DFT results

With r2SCAN meta-GGA, we obtain for AgSeO4 (space group C2/c) a vibrational entropy (50 K) of 20.4 J/(mol K), a vibrational entropy (100 K) of 50.4 J/(mol K), a vibrational entropy (200 K) of 102.0 J/(mol K), a vibrational entropy (298 K) of 142.8 J/(mol K), a vibrational entropy (600 K) of 231.0 J/(mol K) and a vibrational entropy (1000 K) of 303.0 J/(mol K).
With r²SCAN+D4, harmonic, we obtain for Sb8Se3 (space group R-3m) a ratio of the lowest phonon gap's upper edge to its lower (1 if there is no gap) by r2SCAN of 1, a zero-point energy by r2SCAN of 19.0 meV per atom and a vibrational entropy at 298 K by r2SCAN of 504 J/(mol K).
Calculations on rhombohedral Cu₆In (space group #148) with r2SCAN meta-GGA yield an energy above hull of 107 meV/atom, a cohesive energy of 3.59 eV/atom, a states at Fermi level of 0.31 per eV per atom, an unenhanced Sommerfeld coefficient of 5.18 mJ/(mol K²) and a density of 9.08 g/cm³.
Calculations on tetragonal LaRh₂GaSi (space group #107) with r2SCAN meta-GGA yield an energy above hull of 0.0 meV/atom, a cohesive energy of 5.50 eV/atom, a states at Fermi level of 0.51 per eV per atom, an unenhanced Sommerfeld coefficient of 6.00 mJ/(mol K²) and a density of 8.05 g/cm³.
Calculations on Sr3Pt2Ge2 (space group Immm) with r2SCAN meta-GGA yield an energy above hull of 86 meV/atom, a cohesive energy of 4.33 eV/atom, a states at Fermi level of 0.66 per eV per atom, an unenhanced Sommerfeld coefficient of 10.85 mJ/(mol K²), a density of 7.14 g/cm³ and a formation energy with spin-orbit coupling of -0.803 eV/atom.
With r2SCAN meta-GGA, we obtain for monoclinic Ba₂Ho(BO₃)₂Cl (space group #11) a vibrational entropy (50 K) of 31 J/(mol K), a vibrational entropy (100 K) of 95 J/(mol K), a vibrational entropy (200 K) of 200 J/(mol K), a vibrational entropy (298 K) of 281 J/(mol K), a vibrational entropy (600 K) of 449 J/(mol K) and a vibrational entropy (1000 K) of 589 J/(mol K).
With r²SCAN+U, we obtain for trigonal BaNiTeO₆ (space group #149) an isochoric heat capacity (50 K) of 28.8 J/(mol K), an isochoric heat capacity (100 K) of 64.8 J/(mol K), an isochoric heat capacity (200 K) of 125.1 J/(mol K), an isochoric heat capacity (298 K) of 163.8 J/(mol K), an isochoric heat capacity (600 K) of 205.2 J/(mol K) and an isochoric heat capacity (1000 K) of 216.9 J/(mol K).
With r2SCAN meta-GGA, we obtain for hexagonal Ti₅In (space group #189) an energy above hull of 53 meV/atom, a cohesive energy of 4.38 eV/atom, a states at Fermi level of 0.75 per eV per atom, an unenhanced Sommerfeld coefficient of 10.56 mJ/(mol K²) and a density of 5.47 g/cm³.
With r²SCAN, harmonic, we obtain for orthorhombic Y₂Si (space group #63) a ratio of the lowest phonon gap's upper edge to its lower (1 if there is no gap) by r2SCAN of 1.19, a zero-point energy by r2SCAN of 29.8 meV per atom and a vibrational entropy at 298 K by r2SCAN of 105.3 J/(mol K).
With DFT (PBEsol), we obtain for beta-gallium nitride (GaN) (P = 3 GPa) a mean linear thermal expansion coefficient at 300 K of 3.454 10⁻⁶/K, a mean Grüneisen parameter at 300 K of 0.801, a heat capacity at constant pressure at 300 K of 35.18 J/(mol K) and an entropy at 298.15 K of 32.46 J/(mol K). Experimentally, GaN (P63mc) at ambient pressure has a linear thermal expansion coefficient of 5.6 10⁻⁶/K, a heat capacity of 35.4 J/(mol K) (single crystal, 298 K, DSC) and a standard entropy of 36.4 J/(mol K) (at 298 K, by low-temperature heat-capacity calorimetry).
With PBEsol+DMFT, we obtain for a (100) slab of tetragonal Bi₂CuO₄ (copper bismuth oxide) (space group #139) (slab thickness = 3.9 Å) an electronic heat capacity coefficient γ of 6.489 mJ/(mol K²).
Calculations on monoclinic Mg₃Pd₂Si (space group #12) with r2SCAN meta-GGA yield an energy above hull of 110 meV/atom, a cohesive energy of 3.45 eV/atom, a states at Fermi level of 0.30 per eV per atom, an unenhanced Sommerfeld coefficient of 4.26 mJ/(mol K²) and a density of 4.94 g/cm³.
Calculations on tetragonal Cu₃Si (tricopper silicide) (space group #139) with r2SCAN meta-GGA yield an energy above hull of 35 meV/atom, a cohesive energy of 4.13 eV/atom, a states at Fermi level of 0.23 per eV per atom, an unenhanced Sommerfeld coefficient of 2.16 mJ/(mol K²) and a density of 7.83 g/cm³.
Calculations on tetragonal SnCSi₆ (space group #111) with r2SCAN meta-GGA yield a lowest optical phonon at the zone centre (negative if imaginary) of 95.14 cm⁻¹, a mean linear thermal expansion coefficient at 300 K of 3.370 10⁻⁶/K, a mean Grüneisen parameter at 300 K of 0.566, a heat capacity at constant pressure at 300 K of 158.40 J/(mol K) and an entropy at 298.15 K of 159.68 J/(mol K).
Calculations on orthorhombic FeCd₆ (space group #63) with PBEsol+DMFT yield an electronic heat capacity coefficient γ of 52.395 mJ/(mol K²).
With PBEsol+DMFT, we obtain for orthorhombic BaCaCoNaN (space group #74) an electronic heat capacity coefficient γ of 9.855 mJ/(mol K²).
With r²SCAN+U, we obtain for Ag3FeF7 (space group Cmmm) an energy above hull of 2 meV/atom, a states at Fermi level of 0.31 per eV per atom, an unenhanced Sommerfeld coefficient of 7.9 mJ/(mol K²) and a density of 5.47 g/cm³.
With PBEsol+DMFT, we obtain for a (001) slab of orthorhombic TaNb₂Ge₆ (space group #21) (slab thickness = 6.7 Å) an electronic heat capacity coefficient γ of 24.147 mJ/(mol K²).
Calculations on tetragonal TiW (space group #129) with PBEsol+DMFT yield an electronic heat capacity coefficient γ of 8.202 mJ/(mol K²).
Calculations on orthorhombic K₂Li₁₄Pb₃O₁₄ (space group #71) with r2SCAN meta-GGA yield an isochoric heat capacity (50 K) of 86 J/(mol K), an isochoric heat capacity (100 K) of 228 J/(mol K), an isochoric heat capacity (200 K) of 482 J/(mol K), an isochoric heat capacity (298 K) of 624 J/(mol K), an isochoric heat capacity (600 K) of 762 J/(mol K) and an isochoric heat capacity (1000 K) of 802 J/(mol K).
With PBEsol+DMFT, we obtain for Sc3Co2Ag3 (space group P-62m) an electronic heat capacity coefficient γ of 13.232 mJ/(mol K²).
Calculations on monoclinic Ag₃IrCl₂F₆ (space group #12) with r2SCAN meta-GGA yield an energy above hull of 0.0 meV/atom, a cohesive energy of 3.27 eV/atom, a states at Fermi level of 0.07 per eV per atom, an unenhanced Sommerfeld coefficient of 2.0 mJ/(mol K²), a density of 5.77 g/cm³ and a formation energy with spin-orbit coupling of -1.314 eV/atom.
With r2SCAN meta-GGA, we obtain for orthorhombic Nb₆Pd₅Au (space group #71) an energy above hull of 37 meV/atom, a cohesive energy of 5.50 eV/atom, a states at Fermi level of 0.63 per eV per atom, an unenhanced Sommerfeld coefficient of 17.9 mJ/(mol K²), a density of 10.94 g/cm³ and a formation energy with spin-orbit coupling of -0.295 eV/atom.
Calculations on La3MoO6 (space group R-3) with r²SCAN+U yield an isochoric heat capacity (50 K) of 38 J/(mol K), an isochoric heat capacity (100 K) of 100 J/(mol K), an isochoric heat capacity (200 K) of 178 J/(mol K), an isochoric heat capacity (298 K) of 211 J/(mol K), an isochoric heat capacity (600 K) of 239 J/(mol K) and an isochoric heat capacity (1000 K) of 245 J/(mol K).